Simulation summary

formula, symmetry, case, functional, remark, result, observed
In4AlPAs4, Imm2, +3% uniaxial strain along [100], SOGGA11, -, calculated smallest direct gap 0.275 eV, -
TaHfSi(100) surface, P4/nmm, 11.3 Å thin film, HISS, -, density of states within about 0.2 eV of the Fermi level 0.434 states/eV per atom, -
CoGe₂(201) (Cmce)/Cu₃Al(021) (Pmmn), -, -, r2SCAN+rVV10, -, work of separation 2.42 J/m²; shortest distance across 2.32 Å; contact potential 0.04 eV, -
NaS, R3m, -, hybrid DFT (HSE06), -, lattice constant a 4.440 Å; lattice constant c 16.00 Å; density 2.008 g/cm³; mean distance to the nearest neighbour 2.488 Å, "NaS (α, Na2O2 type, P-62m): density 2.01 g/cm³"
Sb₅BP₆, C2/m, -, DFT-PBEsol, -, volume 21.0 Å³ per atom, -
MgPb₄Se₂Te₃, R3m, -, DFT-PBEsol, -, lowest optical phonon at the zone centre (negative if imaginary) 32.93 cm⁻¹, -
Al2(CN2)3, R-3c, Be on Al's site, DD-RSH-CAM, further charges may be stable, transition level above valence band (0/-1) 1.65 eV; transition level below conduction band (0/-1) 3.90 eV, -
CoNiCuGa, F-43m, -, DFT (r2SCAN), -, unscreened plasma energy of free electrons 5.07 eV; lowest plasmon 14.92 eV; plasmonic quality −ε1/ε2 at 633 nm 0.72; sunlight absorbed by an opaque piece 35 %; daylight through a 10 nm film 33 %; mean interband ε2 from 800 to 2500 nm 42, -
MnFeCoSi, F-43m, -, DFT (r2SCAN), -, mean linear thermal expansion at 300 K 8.9 ppm/K; mean linear thermal expansion from 300 to 1000 K 10.0 ppm/K; fully quasi harmonic thermal expansion at 300 K 9.3 ppm/K; electrons part of thermal expansion 0.1 ppm/K; mean Gruneisen parameter at 300 K 1.81; thermal pressure at 300 K 6.2 MPa/K, -
Rb2ZrBr4F2, C2/m, -, r2SCAN+rVV10, -, mean electron mass 2.20 electron masses, -
lammerite (Cu₃As₂O₈), -, -, r2SCAN+U, -, field gradient Vzz (As) -5.92 ×10²¹ V/m²; field gradient's asymmetry (As) 0.81; quadrupole coupling size (As) 44.5 MHz; highest NQR line (As) 24.6 MHz, -
CuAu-I AlGaAs₂, -, -, hybrid DFT (HSE06), -, calculated least direct gap 1.91 eV; calculated band gap with spin-orbit coupling 1.73 eV; calculated least direct gap with spin-orbit coupling 1.80 eV, -
Ga₂MgSiAs₄(110) surface, I4̄2m, "As termination above 2 Ga, from the bulk band edges", DFT (r2SCAN), -, surface electron affinity 4.25 eV, -
Ni3B, Pnma, -, DFT (r2SCAN), -, lattice constant a 5.157 Å; lattice constant b 6.547 Å; lattice constant c 4.331 Å, "a = 5.227, b = 6.613, c = 4.39 Å (powder XRD, on the paper's own axes)"
MnTl₂GeBr₆, R3̄, -, r2SCAN+U+rVV10, -, electron mass (in the ab plane) 0.60 m_e; electron mass (along c) 0.46 m_e, -
Sc₂Ba₂O₅, Pbam, hole transport, HSE06 with spin–orbit coupling, -, Seebeck coefficient at 300 K (doping 1e+18 per cm³) 724 μV/K; Seebeck coefficient at 300 K (doping 1e+19 per cm³) 526 μV/K; Seebeck coefficient at 300 K (doping 1e+20 per cm³) 328 μV/K; Seebeck coefficient at 300 K (doping 1e+21 per cm³) 138 μV/K, -